Calculated properties

intermetallic TaRuOsIn (F-43m)
functional: r2SCAN+rVV10
atomic volume: 16 Å3/atom

ScCdNi4 (F-43m), +2% uniaxial strain along [001]
functional: DFT-r2SCAN
atomic volume: 13 Å3/atom

intermetallic CoPt3 (C2/m)
functional: DFT-r2SCAN
atomic volume: 14 Å3/atom
experiment: CoPt3 (Pm-3m): volume = 14.06 Å³/atom (diffraction)

lutetium scandium indium sulfide LuScIn4S8 (C2/m), -3% biaxial strain in the (010) plane
functional: r2SCAN+SOC
atomic volume: 23 Å3/atom

ScCl3 (R-3)
functional: r2SCAN+D3(BJ)
atomic volume: 26 Å3/atom
experiment: volume = 26.11 Å³/atom (293 K, diffraction)

cesium magnesium palladium fluoride CsMgPdF5 (Imma)
functional: DFT-r2SCAN
atomic volume: 16 Å3/atom

SrMo6Se6 (P-6)
functional: r2SCAN+rVV10
atomic volume: 22 Å3/atom

GeI3 (R-3)
functional: HSE06+D3
atomic volume: 47 Å3/atom